According to HSE06, GaSn2Br5 in P-1 has a computed VBM–CBM gap of 3.11 eV.

According to r²SCAN, BeIr3Sr2 in P63/mmc, no. 194 has a computed VBM–CBM gap of 0.00 eV.

In the lab, GeTe (R3m) shows a band gap of 0.6 eV (distorted rock salt). According to HSE06, α-germanium monotelluride has a computed VBM–CBM gap of 0.80 eV.

According to LDA, AlSc2N3 in I4/mmm, no. 139 (ε_[001] = +1.5%, uniaxial) has a computed VBM–CBM gap of 0.15 eV.

At the optB88-vdW level, a (100)-oriented ordered CoGe0.5Si0.5 surface in P21, no. 4 (8.9 Å thick) shows a computed VBM–CBM gap of 0.00 eV.

In the lab, Ni2FeSe4 (C2/m) shows a band gap of 0 eV (metallic, no gap). At the r2SCAN+rVV10 level, Ni2FeSe4 in C2/m shows a computed VBM–CBM gap of 0.00 eV.

At the r²SCAN level, LiHgBF6 in P1, no. 1 shows a computed VBM–CBM gap of 4.99 eV.

At the HSE03 level, a (100)-oriented In3NAs2 surface in Imm2, no. 44 (4.0 Å thick) shows a computed VBM–CBM gap of 2.12 eV.